| Compound | Space group | System | Functional | Result | experimental value |
|---|---|---|---|---|---|
| L12 Pt₃Zr | - | - | WC | volume 16 A^3/atom | volume = 15.88 Å³/atom (diffraction) |
| hexagonal NbN(101̄0) on orthorhombic YAlO₃(100) | - | - | r2SCAN+rVV10 | closest atomic contact across the interface 2.08 Å; potential step due to the interface dipole 0.89 eV | - |
| CaAu2Ge2 | I4/mmm | (103) surface, ending in Au over Ge | DFT-r2SCAN | work function 4.2 eV | - |
| MgMnO₃ ilmenite | - | 300 K | r2SCAN+U | lattice contribution to the thermal conductivity 22 W/(m·K); isotopically pure κ_ph 23 W/(m·K); phonon thermal conductivity κ_ph in grains of size 100 nm 12 W/(m·K); thermal diffusivity α (lattice only) 7.4 mm²/s; C_V/V 3.02 MJ/(m³ K); heat-capacity-weighted anharmonic phonon linewidth as a percentage of frequency 0.78 | - |